CaCu4Li (P-6m2) by PBE → heat of formation -0.11 eV/atom
Li2N3Tc (C2/m) by r2SCAN → heat of formation -0.15 eV/atom
Fe2Ge3Y3 (Cmcm) by r2SCAN → net magnetization 0.00 μB/atom
wurtzite zinc monosulfide (P63mc), at 7.5 GPa by PBEsol → change in cell volume -7.690 %
F6MnNi2 (P42/mnm), double counting: following, kelvin: 600 by PBEsol+DMFT at 600 K, paramagnetic → DMFT bandgap Eg in the PM phase 6.6 eV, largest long-lived local moment along one axis in paramagnetic DMFT 4.9 μ_B, maximum instantaneous local moment along a single axis (DMFT) 4.92 μ_B
SrAg2Zn2 (I4/mmm) by r2SCAN, from the Fermi surface → mean plasma frequency 5.83 eV
CaF2 (Fm-3m), -1% uniaxial strain along [001] by GW (G0W0@PBE) → theoretical bandgap energy 10.39 eV; vs experiment: unstrained CaF2 (Fm-3m): band gap = 11.6 eV (band edge from absorption shoulder above the 11.2 eV exciton peak, VUV optical spectroscopy)
AgBr2I2 (R-3m) by r2SCAN → solar absorption efficiency of a flat surface 66 %, −Re(ε)/Im(ε) at a wavelength of 633 nm 0.00, reflectance at 633 nm 24 %, daylight transmittance at a film thickness of 10 nm 32 %
silver mercuric iodide (Ag2HgI4) (P21) by r2SCAN → volume 38.3 Å³/atom; vs experiment: Ag2HgI4 (I-4): volume = 36.01 Å³/atom (diffraction)
CoCrF6K (F-43m), transition: Curie by r2SCAN+U fit to orders, Monte Carlo → TC (energy-mapping method) 75 K
Be2CaN2 (I4/mcm) by PBEsol → theoretical lowest direct band-gap energy E_dir 2.530 eV
Au2GaScSi (I4mm) by r2SCAN → net magnetization 0.00 μB/atom
BBe4Co3Ni2 (P4/mmm) by r2SCAN → mass density 6.83 g/cm^3, E_coh 4.81 eV/atom, DOS at the Fermi level 0.309 per eV per atom
Be2MgSe4Zn (I-4) by r2SCANh → heat of formation -1.06 eV/atom
CuSb2YZn (P3m1) by r2SCAN → volume 23.7 Å³/atom
tetragonal lanthanum carbide (I4/mmm), +2.4% biaxial strain in the (001) plane, other dimensions held by r2SCAN → nearest-neighbor distance averaged over all atoms 1.739 angstrom, minimum first-shell distance around C 1.287 angstrom, maximum distance from C to its first-shell neighbors 1.287 angstrom